Simulation summary

CuAu-ordered CuInS2; r²SCAN; calculated band gap: 0.32 eV; vs observed: CuInS2 (chalcopyrite, I-42d): band gap = 1.53 eV (single crystal, 300 K, spectroscopic ellipsometry)
PdNb2S6 (C2/m, monoclinic), (010) plane strained biaxially by -1.2%; r²SCAN+D3(BJ); calculated band gap: 0.00 eV
HfFeRhIn (F-43m, cubic); r²SCAN; calculated band gap: 0.00 eV
Sr2In2O5 (C2/m, monoclinic); GW (G₀W₀@r²SCAN); calculated band gap: 3.46 eV
Ba6SiGeO2 (I-42m); HSE06; calculated band gap: 0.37 eV
VS3 (P1, triclinic); r²SCAN; calculated band gap: 0.19 eV
K2WSe4 (Pnma, orthorhombic); HSE06; calculated band gap: 1.81 eV
CuBSSe (Cc); PBEsol; calculated band gap: 1.29 eV
BaSrSiS4 (P21/c, monoclinic); HSE06; calculated band gap: 4.08 eV
Gd4SnSe3 (I4/mmm, tetragonal); HSE06; calculated band gap: 0.00 eV
PtMo2Se4Te2 (P-6m2, hexagonal); PBEsol+SOC; calculated band gap: 0.00 eV
Ag2MgAl2Se5 (P21, monoclinic); HSE06; calculated band gap: 2.70 eV